DFT results

ordered ZnTe0.25Se0.75 [R3m, no. 160] / r2SCAN+rVV10 / average on-site harmonic force constant for zinc 98 N/m / average on-site harmonic force constant for tellurium 153 N/m / average on-site harmonic force constant for selenium 134 N/m
La3Pt8In [R3m, no. 160] / r²SCAN (remark: metallic, and in good metals electrons carry most of the heat) / Pugh's ductility index (B/G) 2.93 / longitudinal sound velocity 3.75 km s⁻¹ / speed of sound (transverse waves) 1.82 km s⁻¹ / Debye-averaged speed of sound 2.04 km s⁻¹ / Debye temperature 226 K / glass limit of κ_lat 0.57 W/(m·K)
Sr2Al2O5 [Ima2, no. 46], native Al interstitial (Al_i), optimal growth conditions for forming the defect / r2SCAN with HSE06 band edges (remark: further charges may be stable) / E_form (E_F at midgap) 1.37 eV
LiTl3Mo2O8 [P63mc, no. 186] / r²SCAN / r2SCAN gap without SOC 3.97 eV
rock-salt YN [Fm-3m] / B3LYP / a-axis lattice constant 4.925 angstrom; vs expt.: a = 4.894 Å (diffraction)
BiInWSe5 [P-1, no. 2] / r2SCAN+rVV10 / calculated direct band gap 0.61 eV
Sr3Ga8Ti3O20 [P-1, no. 2] / r2SCAN+U / Pugh's ductility index (B/G) 2.16 / longitudinal sound velocity 5.68 km s⁻¹ / speed of sound (transverse waves) 3.04 km s⁻¹ / Debye-averaged speed of sound 3.40 km s⁻¹ / Debye temperature 428 K / glass limit of κ_lat 1.2 W/(m·K)
SrMnF4 [Cmcm] / HSE / calculated direct band gap 4.50 eV